Simulation summary

## CsNbO(P2O7) (P21/c)
DFT (r2SCAN) results
volume: 17 Å³ per atom
experiment: CsNbO(P2O7) (C2/m): volume 16.70 Å³/atom (diffraction)

## SrPtSi3 (I4mm), at 5 GPa
DFT (PBEsol) results
volume: 17 Å³ per atom

## Cr2C (dichromium carbide) (Fddd)
DFT (r2SCAN) results
volume: 9 Å³ per atom

## linzhiite (iron disilicide)
DFT (r2SCAN) results
volume: 12 Å³ per atom
experiment: volume 12.88 Å³/atom (diffraction)

## Ag4TeO5 (C2/c)
DFT (r2SCAN) results
volume: 14 Å³ per atom

## K3Cu2HP4O14 (P-1)
r2SCAN+U results
volume: 13 Å³ per atom

## alpha-yttrium trialuminide
PET-MAD-S 1.6 (machine-learned potential) results
volume: 20 Å³ per atom

## Ca2GdRuO6 (Pc)
DFT (r2SCAN) results
volume: 13 Å³ per atom